Calculated properties

B1 ZrN, ε_biax = +1.2% in the (001) plane
functional: PET-OMAD-S (machine-learned potential)
atomic volume: 12.0 Å3/atom
experiment: unstrained ZrN (Fm-3m): volume 11.99 Å³/atom (diffraction)

NaLu2O2N in P-3m1
functional: DFT (r2SCAN)
atomic volume: 13.2 Å3/atom

Na2Ti(BO3)2 in R-3m
functional: r²SCAN+rVV10
atomic volume: 10.3 Å3/atom

vacancy-ordered double perovskite Cs2SnCl6 in Fm-3m
functional: AM05
atomic volume: 33.8 Å3/atom
experiment: volume 30.97 Å³/atom (diffraction)

C in R-3m, ε_biax = -2% in the (0001) plane
functional: DFT-LDA
atomic volume: 8.5 Å3/atom
experiment: unstrained C (Fd-3m): volume 5.67 Å³/atom (303 K, diffraction)

Ga2AlAs3 in I-4m2, +0.75% [100] uniaxial strain
functional: GFN1-xTB (tight binding)
atomic volume: 23.3 Å3/atom

KLaS2 in R-3m, under 1.5 GPa
functional: PET-OMat-S (machine-learned potential)
atomic volume: 28.3 Å3/atom
experiment: KLaS2 (R-3m) at ambient pressure: volume 28.79 Å³/atom (300 K, diffraction)

NaBF4 in I41/a
functional: DFT (r2SCAN)
atomic volume: 10.6 Å3/atom
experiment: NaBF4 (Cmcm): volume 12.11 Å³/atom (diffraction)

BaAlSi in P-6m2
functional: DFT (PBEsol)
atomic volume: 26.9 Å3/atom

La4Y2B2N7 in C2/m
functional: r²SCAN+rVV10
atomic volume: 14.8 Å3/atom

LuBiO4 in P-1
functional: DFT (r2SCAN)
atomic volume: 13.1 Å3/atom

Ti3NbN4 in P4/mmm
functional: DFT (PBEsol)
atomic volume: 9.6 Å3/atom

KPd2Br5 in C2/c
functional: r²SCAN+rVV10
atomic volume: 28.1 Å3/atom

AgNCO in R3m
functional: DFT (PBE)
atomic volume: 16.1 Å3/atom

SrSnGeSe4 in Ama2
functional: r²SCAN+rVV10
atomic volume: 27.6 Å3/atom

Cs2TeO3 in P-3
functional: r²SCAN+rVV10
atomic volume: 25.6 Å3/atom

rock-salt LaP in Fm-3m, +1.5% uniaxial strain along [001]
functional: MACE-MPA-0 (machine-learned potential)
atomic volume: 28.1 Å3/atom
experiment: unstrained LaP (Fm-3m): volume 27.18 Å³/atom (diffraction)

LiN in Immm
functional: DFT (r2SCAN)
atomic volume: 9.0 Å3/atom

Rb3BN2 in I4/mmm
functional: r²SCAN+rVV10
atomic volume: 22.1 Å3/atom

La2Co3 in P-3m1
functional: DFT (PBE)
atomic volume: 23.4 Å3/atom
experiment: La2Co3 (Cmce): volume 19.59 Å³/atom (diffraction)

MoAl5 in P6322
functional: DFT (r2SCAN)
atomic volume: 15.1 Å3/atom
experiment: volume 15.43 Å³/atom (diffraction)

KMn2SbSe in Cmcm
functional: r²SCAN+rVV10
atomic volume: 26.4 Å3/atom

Ti2AlC MAX phase in P63/mmc
functional: DFT (PBE)
atomic volume: 14.0 Å3/atom

CuHg2Cl2 in P-4m2
functional: optB86b-vdW
atomic volume: 25.3 Å3/atom